Simulation summary

## Bi$_{2}$O$_{2}$Se [I4/mmm], under 2.5 GPa
DFT (PBEsol) results
lowest q = 0 optical phonon frequency ν$_{opt}$ (minus sign if imaginary): 70.48 cm⁻¹
orientation-averaged linear thermal expansion coefficient α$_{L}$(300 K): 13.43 ×10⁻⁶ K⁻¹
linear thermal expansion coefficient perpendicular to the c axis at 300 K: 12.31 ×10⁻⁶ K⁻¹
c-axis coefficient of thermal expansion (CTE) at 300 K: 15.67 ×10⁻⁶ K⁻¹
Grüneisen parameter at 300 K: 1.894
constant-pressure heat capacity at 300 K: 114.05 J/(mol K)
observed: Bi2O2Se (I4/mmm) at ambient pressure: linear thermal expansion coefficient 28.2 10⁻⁶/K (along c, 298 to 398 K, X-ray diffraction)

## L12 TiAl3 [Pm-3m]
r2SCAN meta-GGA results
lowest q = 0 optical phonon frequency ν$_{opt}$ (minus sign if imaginary): 271.9 cm⁻¹
orientation-averaged linear thermal expansion coefficient α$_{L}$(300 K): 10.69 ×10⁻⁶ K⁻¹
Grüneisen parameter at 300 K: 1.570
constant-pressure heat capacity at 300 K: 90.00 J/(mol K)
standard entropy at 298.15 K: 88.48 J/(mol K)
observed: TiAl3 (I4/mmm): linear thermal expansion coefficient 13.5 10⁻⁶/K; TiAl3 (I4/mmm): heat capacity 98.38 J/(mol K) (298 K), standard entropy 94.56 J/(mol K) (298 K)

## marcasite-type RuSb2 [Pnnm]
DFT (PBEsol) results
lowest q = 0 optical phonon frequency ν$_{opt}$ (minus sign if imaginary): 88.36 cm⁻¹
orientation-averaged linear thermal expansion coefficient α$_{L}$(300 K): 6.845 ×10⁻⁶ K⁻¹
Grüneisen parameter at 300 K: 1.433
constant-pressure heat capacity at 300 K: 71.37 J/(mol K)
standard entropy at 298.15 K: 99.51 J/(mol K)

## Nb3Al5 [Cmmm]
r2SCAN meta-GGA results
lowest q = 0 optical phonon frequency ν$_{opt}$ (minus sign if imaginary): 126.3 cm⁻¹
orientation-averaged linear thermal expansion coefficient α$_{L}$(300 K): 8.097 ×10⁻⁶ K⁻¹
Grüneisen parameter at 300 K: 1.514
constant-pressure heat capacity at 300 K: 182.16 J/(mol K)
standard entropy at 298.15 K: 198.24 J/(mol K)

## Cs2KAlH6 [Fm-3m]
r2SCAN meta-GGA results
lowest q = 0 optical phonon frequency ν$_{opt}$ (minus sign if imaginary): 68.05 cm⁻¹
orientation-averaged linear thermal expansion coefficient α$_{L}$(300 K): 24.61 ×10⁻⁶ K⁻¹
Grüneisen parameter at 300 K: 1.275
constant-pressure heat capacity at 300 K: 147.2 J/(mol K)
standard entropy at 298.15 K: 199.0 J/(mol K)